With HSE, we obtain for Sr2Ca6Mn7TiO24 in P1, No. 1 a highest Mn on-site moment magnitude within atom-centered spheres of 2.58 μ_B.
Calculations on cobalt(III) phosphate in P21, No. 4 with HSE yield a highest Co on-site moment magnitude within atom-centered spheres of 2.98 μ_B and a highest O on-site moment magnitude within atom-centered spheres of 0.14 μ_B. Measurements on CoPO4 (Pnma) find an ordered moment of 3.1 μB (for Co, neutron powder diffraction).
Calculations on Bi2ScIrO8 in Cmmm with HSE yield a highest Ir on-site moment magnitude within atom-centered spheres of 0.54 μ_B and a highest O on-site moment magnitude within atom-centered spheres of 0.11 μ_B.
With HSE, we obtain for Ba2CrHfO6 in I4/mmm, No. 139 a highest Cr on-site moment magnitude within atom-centered spheres of 1.71 μ_B.
With HSE, we obtain for Fe3Al2Si3O12 in Cc a highest Fe on-site moment magnitude within atom-centered spheres of 3.56 μ_B.
With HSE, we obtain for K2HgZn3F12 in C2/m, No. 12 a highest Hg on-site moment magnitude within atom-centered spheres of 0.32 μ_B, a highest F on-site moment magnitude within atom-centered spheres of 0.18 μ_B and a highest Zn on-site moment magnitude within atom-centered spheres of 0.14 μ_B.
Calculations on trivanadium heptoxide in I4/mmm, No. 139 with HSE yield a highest V on-site moment magnitude within atom-centered spheres of 0.73 μ_B and a highest O on-site moment magnitude within atom-centered spheres of 0.10 μ_B.
Calculations on orthorhombic chromium(II) iodide with HSE yield a highest Cr on-site moment magnitude within atom-centered spheres of 3.71 μ_B. When it is measured, the ordered moment is 2.95 μB (for Cr, 8 K, time-of-flight neutron powder diffraction).
With HSE, we obtain for Ba5GaIr2O11 in Pnma, No. 62 a highest Ir on-site moment magnitude within atom-centered spheres of 0.58 μ_B and a highest O on-site moment magnitude within atom-centered spheres of 0.14 μ_B.
Calculations on Mn4Nb2O9 in P-3c1, No. 165 with HSE yield a highest Mn on-site moment magnitude within atom-centered spheres of 4.21 μ_B. In the lab, it shows an ordered moment of 5 μB (for Mn, approximate, neutron diffraction).
With HSE, we obtain for AgMnO3 in P-1 a highest Mn on-site moment magnitude within atom-centered spheres of 2.60 μ_B, a highest Ag on-site moment magnitude within atom-centered spheres of 0.46 μ_B and a highest O on-site moment magnitude within atom-centered spheres of 0.22 μ_B.
With HSE, we obtain for KFeCrF6 in C2/c, No. 15 a highest Fe on-site moment magnitude within atom-centered spheres of 3.51 μ_B and a highest Cr on-site moment magnitude within atom-centered spheres of 2.43 μ_B.